Computed values

| Formula | Symmetry | Case | Theory | Remark | Result |
|---|---|---|---|---|---|
| C$_{12}$H$_{32}$CuLi$_{2}$O$_{18}$ | P1 | - | r2SCAN+rVV10 | - | Curie-Weiss temperature θ$_{CW}$ -0.65 K |
| FrFe2F6 | I41/amd | - | r2SCAN+U | - | cell volume per atom 16 Å³/atom |
| Li$_{3}$TaO$_{4}$ (lithium tantalum oxide) | I-43m | - | SCAN | - | m$_{h}$* (harmonic average over directions) 2.646 m0 |
| MgHf(BO3)2 | R-3 | - | a hybrid's calculation of manganese's light (HSE06 ΔSCF on r2SCAN+U's structure, scaled to measurement) | - | photon energy of Mn(II) emission 1.96 eV |
| non-crystalline SiCaBYO$_{x}$N$_{y}$ (Si:Ca:B:Y = 53:23:16:8, O:N = 61:39) | - | - | r²SCAN | a learned potential made the glass | ε(0) 9.487 |
| Ce-V compound CeV$_{2}$ | P6/mmm | - | GGA-PBEsol | - | DOS within ~0.2 eV of E$_{F}$ 1.812 states/eV per atom; Fermi velocity averaged over the Fermi surface 2.298 10⁵ m/s; elastic tensor component C$_{11}$ 149.3 GPa; elastic tensor component C$_{12}$ 107.6 GPa; elastic tensor component C$_{13}$ 67.60 GPa; elastic tensor component C$_{33}$ 114.6 GPa |
| CaSnIrO6 | P-31c | (0001) surface, ending in half a plane of Ca over 3 O, from the bulk band edges | r²SCAN | - | surface ionization potential (IP) 4.9 eV |
| BiP$_{2}$O$_{6}$ | Cmcm | - | r²SCAN | - | Im ε$_{inter}$ at ħω = 3 eV 0.16; Im ε$_{inter}$ at ħω = 5 eV 2.7 |
| K$_{2}$CoAgH$_{6}$ (potassium cobalt silver hydride) | P-3m1 | - | r2SCAN with spin–orbit coupling | - | valence-band spin splitting 0.00 meV; k-linear spin-splitting coefficient of the valence band 0.00 eV Å; conduction-electron spin splitting 0.00 meV; spin-splitting parameter α of the conduction band 0.00 eV Å |
| Zr-Ni-Ga compound Zr$_{6}$NiGa$_{2}$ | P-62m | at 4 GPa | optB88-vdW | - | calculated electronic band gap 0.0 eV |
| crystalline NiRu electrode on a-HfO$_{2}$, with 2 interfacial O atoms per nm² | - | - | r2SCAN with HSE06 band edges | a learned potential made the glass; doubtful | hole injection barrier 2.916 eV |
| ZnAu$_{2}$F$_{8}$ (zinc gold fluoride) | P2$_{1}$/c | In-for-Zn substitution | r2SCAN with HSE06 band edges | further charges may be stable | zero-phonon line for hole capture in charge state 0 2.46 eV; relaxation energy for hole capture in charge state 0 1.15 eV; average phonon energy for hole capture in charge state 0 46 meV; lower-bound Huang-Rhys factor for capture of a hole by the defect with charge 0 25.1; vertical emission energy for radiative hole capture by the 0 state 1.31 eV |
| ScNiRhSi3 | I4/mmm | - | r²SCAN | - | Sc 3d electron count per atom (filled states) 1.9; centre of gravity of the occupied Sc 3d states with respect to the Fermi energy -2.36 eV; Ni 3d electron count per atom (filled states) 8.9; centre of gravity of the occupied Ni 3d states with respect to the Fermi energy -3.03 eV; Rh 4d electron count per atom (filled states) 8.4; centre of gravity of the occupied Rh 4d states with respect to the Fermi energy -3.32 eV |
| Sc4Co3Sb4 | Pm | - | r²SCAN | - | Fermi-level DOS including spin-orbit effects 0.31 per eV per atom |
| cubic ZnS(110) on top of cubic Gd$_{2}$O$_{3}$(110) | - | - | r2SCAN+rVV10 with HSE06 band edges | 4f levels left out | valence band offset (ZnS relative to Gd$_{2}$O$_{3}$) 1.58 eV; conduction band offset (ZnS relative to Gd$_{2}$O$_{3}$) -0.412 eV |
| CsHg$_{5}$Cl$_{11}$ (cesium mercury chloride) | C2/m | - | r2SCAN+rVV10 | - | mean vibrational wavenumber of the Cs sublattice 58 cm^-1; mean vibrational wavenumber of the Hg sublattice 67 cm^-1; mean vibrational wavenumber of the Cl sublattice 162 cm^-1 |
| Ba$_{5}$Au$_{2}$O$_{8}$ (barium gold oxide) | I4/mmm | - | HSE | - | calculated electronic band gap 2.9 eV |
| MnRhTeO$_{6}$ | P-31c | at 600 K | r2SCAN+U | - | median speed of the phonons responsible for heat conduction along the easiest heat-flow direction 2.8 km/s; median phonon scattering time for heat-carrying modes in the direction of best heat conduction 3.9 ps |
| Ta$_{2}$Se$_{5}$ (tantalum selenide) | P2$_{1}$/m | - | r2SCAN+rVV10 | - | ρ 7.81 g/cc; energy above the convex hull of competing phases 11 meV atom⁻¹; cohesive energy of the solid 5.14 eV/atom; DOS at E$_{F}$ 0.16 per eV per atom |
| P63/mmc BN(0001) on P-3m1 Pd3P2S8(0001) | - | - | r2SCAN+rVV10 with HSE06 band edges | - | valence band offset (BN relative to Pd$_{3}$P$_{2}$S$_{8}$) -0.17 eV; conduction band offset (BN relative to Pd$_{3}$P$_{2}$S$_{8}$) 2.83 eV |
| ordered Mg$_{0.5}$Hg$_{0.25}$Zn$_{0.25}$Te$_{0.75}$Se$_{0.25}$ | Pm | - | DFT-LDA | doubtful | mean electronic dielectric constant ε$_{∞}$ 8.057; zero-frequency electronic refractive index (directional average) 2.838 |
| Sr$_{2}$AlRuO$_{6}$ (strontium aluminum ruthenium oxide) | Fm-3m | - | r²SCAN | - | mean Sr on-site force constant 110 N/m; mean Al on-site force constant 247 N/m; mean Ru on-site force constant 611 N/m; mean O on-site force constant 200 N/m |
| monoclinic CrAgKCl6 | C2, #5 | - | r2SCAN+U+rVV10 | - | minimum Cr–Cl interatomic distance 2.31 Å; minimum Ag–Cl interatomic distance 2.48 Å; minimum K–Cl interatomic distance 3.06 Å |
| KNaTiO$_{3}$ (potassium sodium titanium oxide) | C2/c | - | HSE | - | calculated E$_{g}$ (direct) 5.48 eV |